Calculated properties

At the r2SCAN shifted to the HSE06 gap level, Sb4O7 (space group P-1) shows an energy at which direct absorption first reaches 1 per micrometre of 3.89 eV, a calculated absorption threshold measured from the band-gap energy of 0.15 eV, an energy at which direct absorption first reaches 10 per micrometre of 4.23 eV, a coefficient of direct absorption for 589 nm light of 0.00 per μm and an ideal solar conversion efficiency of a 0.5 micron thick PV cell without phonon-assisted absorption of 0.1 %. At the r2SCAN+rVV10 with HSE06 band edges level, a N_S center in KDyS2 (space group R-3m) (growth conditions most conducive to defect formation) shows a defect formation energy at the valence band maximum (q = +3) of 1.53 eV, a defect formation energy at the valence band maximum (q = +2) of 0.93 eV, a defect formation energy at the valence band maximum (q = 0) of 2.33 eV and a defect formation energy at the valence band maximum (q = -1) of 3.13 eV. At the r²SCAN level, Ca2Mg3Ga2 (space group C2/m) shows a plasma frequency of 4.16 eV, an RMS Fermi velocity of 5.71 ×10⁵ m/s, a ρ_0 × λ of 17.5 ×10⁻¹⁶ Ω m², a lowest Drude plasma frequency of 3.54 eV, a highest plasma frequency ω_p in any direction of 4.82 eV and a ρ_0λ along the best axis of 13.5 ×10⁻¹⁶ Ω m². According to r²SCAN, Ca2ScAlS5 (space group Cmc2_1) has an energy separation between the two highest valence bands of 0.00 eV. At the r2SCAN + SOC level, positive charge carriers (holes) in Ag3VSeS3 (space group R3m) (remark: The undoped crystal's own electrons and holes change the coefficient by 10 μV/K or more up to 10¹⁸ per cm³ at 600 K and up to 10¹⁹ at 900 K, and the second set's often at heavier doping and lower temperature too. Those values hang on the gap, and on giving electrons and holes the same relaxation time. r2SCAN usually makes a gap too narrow. HSE06 gives these bands a gap of 1.67 eV) shows a maximum power factor divided by relaxation time at 300 K of 16 ×10¹⁰ W/(m K² s), a maximum power factor divided by relaxation time at 600 K of 41 ×10¹⁰ W/(m K² s) and a maximum power factor divided by relaxation time at 900 K of 62 ×10¹⁰ W/(m K² s). According to r2SCAN+rVV10 with HSE06 band edges, the LaAlO3(110) (Pm-3m)/Dy2O3(110) (Ia-3) interface (remark: 4f levels left out) has a valence-band edge of LaAlO3 above that of Dy2O3 of -0.252 eV and a conduction-band edge of LaAlO3 above that of Dy2O3 of -0.875 eV. At the r²SCAN level, the (100) surface plane of LaAg2Al2 (space group P4/nmm) shows a WF of 3.82 eV. In the lab, ZnS (F-43m) shows a static permittivity of 8.9 (300 K, oscillator fit to infrared reflectivity). At the r²SCAN level, zinc-blende ZnS shows a static k value of 8.5.